First-principles data

1. CdNa2Se2SiTe2 in C2, No. 5: SevenNet-0+D3(BJ) (machine-learned potential) average volume per atom 27.0 A^3/atom
2. NbPt9Sn2 in P4/mmm, No. 123: DFT-r2SCAN average volume per atom 16.1 A^3/atom
3. Mg18O40Pb11 in C2/m, No. 12: DFT-r2SCAN average volume per atom 12.2 A^3/atom
4. Ag2AuPd9 in P-3m1, No. 164: r2SCAN+SOC average volume per atom 15.5 A^3/atom
5. BiIn2O5 in C2/c, No. 15: DFT-PBEsol average volume per atom 14.1 A^3/atom
6. CuRuSc2 in Fm-3m, No. 225: DFT-r2SCAN average volume per atom 16.5 A^3/atom
7. BiRhSe in P213, No. 198: DFT-r2SCAN average volume per atom 21.2 A^3/atom
8. N2OTi2 in P1, No. 1: r2SCANh average volume per atom 10.4 A^3/atom
9. W2SeS3 in Pm: r2SCAN+rVV10 average volume per atom 18.8 A^3/atom
10. Gd2O2Se in P63/mmc, No. 194: DFT-r2SCAN average volume per atom 18.1 A^3/atom [measured: Gd2O2Se (P-3m1): volume = 17.81 Å³/atom (diffraction)]
11. Cu2SSe3SiZn in Cm, No. 8: r2SCAN+D3(BJ) average volume per atom 19.9 A^3/atom
12. Cl6PoRb2 in Fm-3m, No. 225: r2SCAN+rVV10 average volume per atom 29.9 A^3/atom